Pd2CuAgAu4 in P4/mmm; DFT-r2SCAN; energy above the convex hull 14 meV/atom; cohesive energy per atom 3.69 eV/atom; DOS at E_F 0.31 per eV per atom; band value of the electronic specific heat coefficient 5.84 mJ/(mol K²); mass per unit volume 15.12 g/cm^3; DFT+SOC formation energy -0.111 eV/atom
BaTiGe2O7 in C2, no. 5; DFT-r2SCAN; S_vib at 50 K 15 J/(mol K); S_vib at 100 K 55 J/(mol K); S_vib at 200 K 142 J/(mol K); S_vib at 298 K 217 J/(mol K); S_vib at 600 K 378 J/(mol K); S_vib at 1000 K 510 J/(mol K)
Ti2WCu4Al in P21/m, (001) surface, 11.3 Å film; PBEsol+DMFT; coefficient of the T-linear term in the electronic heat capacity 21.984 mJ/(mol K²)
Bi2Sb2Te3Se3 in R3m, no. 160; r²SCAN+rVV10; C_V at 50 K 140 J/(mol K); C_V at 100 K 210 J/(mol K); C_V at 200 K 238 J/(mol K); C_V at 298 K 244 J/(mol K); C_V at 600 K 248 J/(mol K); C_V at 1000 K 249 J/(mol K) [measured: Bi2Sb2Te3Se3 (alloy, R-3m): heat capacity 255 J/(mol K) (295 K, differential scanning calorimetry)]
Ca3Mg2Pd3 in P63/mcm; DFT-r2SCAN; energy above the convex hull 54 meV/atom; cohesive energy per atom 3.33 eV/atom; DOS at E_F 0.40 per eV per atom; band value of the electronic specific heat coefficient 7.60 mJ/(mol K²); mass per unit volume 4.53 g/cm^3
Ti3C2 MXene in P63/mmc, no. 194; r²SCAN+DMFT at 600 K with a fixed double counting; magnetic-ion share of the DMFT DOS at the gap edge where that share is smaller (0 if gapless or if a wide band sets the gap) 0.00 %; electronic heat capacity coefficient by DMFT 3.45 mJ/(mol K²)
intermetallic Mg2PdZn in P4/mmm, no. 123; DFT-r2SCAN; energy above the convex hull 45 meV/atom; cohesive energy per atom 2.67 eV/atom; DOS at E_F 0.29 per eV per atom; band value of the electronic specific heat coefficient 2.68 mJ/(mol K²); mass per unit volume 5.56 g/cm^3
intermetallic HfV4Mo in F-43m, no. 216; DFT-r2SCAN; energy above the convex hull 60 meV/atom; cohesive energy per atom 5.13 eV/atom; DOS at E_F 1.67 per eV per atom; band value of the electronic specific heat coefficient 23.64 mJ/(mol K²); mass per unit volume 8.79 g/cm^3; DFT+SOC formation energy -0.021 eV/atom
CaPd2P4 (calcium palladium phosphide) in I4/mmm, no. 139; PBEsol+DMFT; coefficient of the T-linear term in the electronic heat capacity 1.239 mJ/(mol K²)
intermetallic Pd4Al3 in R-3, no. 148; DFT-r2SCAN; energy above the convex hull 51 meV/atom; cohesive energy per atom 4.72 eV/atom; DOS at E_F 0.35 per eV per atom; band value of the electronic specific heat coefficient 5.88 mJ/(mol K²); mass per unit volume 8.40 g/cm^3
KLiSO4 in Pna21, no. 33; a learned potential, harmonic, on a structure that the potential relaxed and DFT didn't; upper edge divided by lower edge of the lowest-frequency gap in the phonon spectrum computed with a machine-learning force field (1 without a gap) 1.67; zero-point energy from a machine-learned potential 87.4 meV/atom; S_vib (298 K, MLIP) 143.5 J/(mol K)
MgMnGe2O6 in C2/c; r²SCAN+U; S_vib at 50 K 8 J/(mol K); S_vib at 100 K 37 J/(mol K); S_vib at 200 K 109 J/(mol K); S_vib at 298 K 174 J/(mol K); S_vib at 600 K 320 J/(mol K); S_vib at 1000 K 440 J/(mol K)